At the r²SCAN level, YAl5 (space group P6322) shows a ΔE$_f$ of -0.27 eV per atom.
At the r²SCAN level, Ag5Zn4Ga (space group P4/mmm) shows a mean Ag Bader volume of 17.9 Å^3, a mean Zn Bader volume of 13.1 Å^3 and a mean Ga Bader volume of 15.8 Å^3.
At the PBEsol level, Bi2Fe4O9 (space group Pbam) shows a ΔE$_f$ of -1.25 eV per atom.
At the r²SCAN level, monoclinic Ga$_2$Pd$_2$Mg (space group C2/c) shows a main component V$_{zz}$ of the EFG tensor at Mg of -1.39 ×10²¹ V/m², a quadrupole asymmetry parameter for magnesium of 0.14, a magnitude of e²qQ/h at the Mg site of 6.70 MHz, a maximum magnesium nuclear quadrupole resonance (NQR) frequency of 2.00 MHz, a main component V$_{zz}$ of the EFG tensor at Pd of -7.05 ×10²¹ V/m² and a quadrupole asymmetry parameter for palladium of 0.89.
At the r²SCAN level, orthorhombic Bi$_2$Pd$_3$As (space group Cmc2$_1$) shows a volume-normalized absorption cross section of a small nanosphere in water (400–700 nm) of 15 μm²/μm³ and a volume-normalized absorption cross section of a small nanosphere in water (700–1350 nm) of 3.5 μm²/μm³.
At the r²SCAN shifted to the HSE06 gap level, orthorhombic HfCaF$_6$ (space group Cmme) shows a refractive index extrapolated to infinite wavelength of 1.53, an ε$_{inf}$ of 2.34, a real part of the complex refractive index at 589 nm of 1.54, a static electronic birefringence of 0.019, a birefringence (λ = 589 nm) of 0.020 and a ν$_d$ of 97.
According to LDA+SOC, 2H-WS$_2$ (space group P6$_3$/mmc) has a computed bandgap of 0.97 eV. Experimentally, it has a band gap of 1.4 eV (layered van der Waals crystal, 300 K, ionic liquid-gated ambipolar transistor transfer curves).
According to r²SCAN+rVV10, a random alloy of BN0.946P0.054 (space group P63/mmc) (remark: The cell didn't keep the structure that is given, since its atoms moved up to 1.3 Å from their sites, the atoms of one kind of site moved 0.44 Å together and it was strained by 11%, so its values are those of a distorted form) has an alloy mixing energy E$_{mix}$ of 61.0 meV/atom, a solid-solution interaction parameter W of 2.408 eV per shared site, a mass per unit volume of 2.16 g cm⁻³ and a (V − V$_{Vegard}$)/V$_{Vegard}$ of 9.7 %.
According to r²SCAN, tetragonal Rh$_5$Nb$_4$Ti (space group P4/mmm) has a Ti 3d contribution to N(E$_F$) in states per eV per Ti atom of 0.73, a Nb 4d contribution to N(E$_F$) in states per eV per Nb atom of 0.96 and a Rh 4d contribution to N(E$_F$) in states per eV per Rh atom of 0.39.
According to r²SCAN, monoclinic K$_4$As$_2$O$_5$ (space group Cm) has an E$_{hull}$ of 26 meV/atom, a cohesive energy per atom of 3.84 eV per atom and a mass per unit volume of 3.02 g cm⁻³.
According to r²SCAN with HSE06 band edges, an Al$_{Si}$ center in B20 RuSi (growth conditions giving the lowest defect formation energy) has a defect formation energy E^f for a mid-gap Fermi level of 0.54 eV.
According to r²SCAN+rVV10, rhombohedral TbPm$_3$Cs$_4$Se$_8$ (space group R$\bar{3}$m) has an electron DOS mass m$_{de}$ of 1.0 mₑ, an effective density of states in the conduction band at 300 K of 2.7e+19 cm⁻³, a ΔE to next CB of 0.00 eV, a hole effective mass of 0.75 mₑ, a density-of-states mass m$_d$* for holes of 1.5 mₑ and a valence-band effective DOS at 300 K of 4.7e+19 cm⁻³.